Calculated properties

With PBEsol+DMFT, we obtain for orthorhombic MnAl6 (-2.25% uniaxial strain along [001]) a Sommerfeld coefficient of 5.628 mJ/(mol K²). Calculations on hexagonal SrRh3Cu2 (P6/mmm) with r2SCAN yield an energy above the ground-state hull of 31 meV atom⁻¹, an atomization energy per atom of 4.43 eV/atom, a DOS at the Fermi level of 0.58 per eV per atom, a bare Sommerfeld coefficient of 8.22 mJ/(mol K²) and a density of 8.70 g/cm3. With PET-OMAD-S (machine-learned potential), we obtain for rhombohedral RbCl (R3m) a minimum optical phonon frequency ω_min at the Γ point (imaginary modes negative) of 58.25 cm^-1, an average linear CTE at room temperature of 36.59 10⁻⁶/K, a linear thermal expansion coefficient perpendicular to the c axis at room temperature of 24.46 10⁻⁶/K, a linear expansion coefficient α∥c at room temperature of 60.85 10⁻⁶/K, a Grüneisen parameter at room temperature of 1.460 and a constant-pressure heat capacity at room temperature of 51.38 J/(mol K). Experiment gives RbCl (Fm-3m) a linear thermal expansion coefficient of 38.13 10⁻⁶/K (powder, 293 to 463 K, X-ray diffraction), a linear thermal expansion coefficient of 36 10⁻⁶/K (300 K) and a heat capacity of 50.6 J/(mol K) (283 K). Experiment gives RbCl (NaCl structure, Fm-3m) a Grüneisen parameter of 1.39 (from thermal data). Experiment gives RbCl (NaCl type, Fm-3m) a linear thermal expansion coefficient of 36 10⁻⁶/K. Calculations on orthorhombic ScAu6Zn5 (Cmmm) with r2SCAN yield an energy above the ground-state hull of 41 meV atom⁻¹, an atomization energy per atom of 3.00 eV/atom, a DOS at the Fermi level of 0.30 per eV per atom, a bare Sommerfeld coefficient of 8.4 mJ/(mol K²), a density of 13.23 g/cm3 and a formation energy E_f calculated with spin–orbit coupling (SOC) of -0.353 eV/atom. Calculations on Hf3ZrAg2 (P4mm) with r2SCAN yield an energy above the ground-state hull of 0.0 meV atom⁻¹, an atomization energy per atom of 5.19 eV/atom, a DOS at the Fermi level of 0.40 per eV per atom, a bare Sommerfeld coefficient of 5.70 mJ/(mol K²), a density of 11.28 g/cm3 and a formation energy E_f calculated with spin–orbit coupling (SOC) of -0.105 eV/atom. Calculations on tetragonal Ta2MoPt (P4/mmm) with PBEsol+DMFT yield a Sommerfeld coefficient of 8.864 mJ/(mol K²). Calculations on orthorhombic IrRh2Co2Ni3 (Fmmm) with PBEsol+DMFT yield a Sommerfeld coefficient of 101.84 mJ/(mol K²). With PBEsol+DMFT, we obtain for tetragonal TiPd2Zn3 (P4mm) a Sommerfeld coefficient of 18.006 mJ/(mol K²).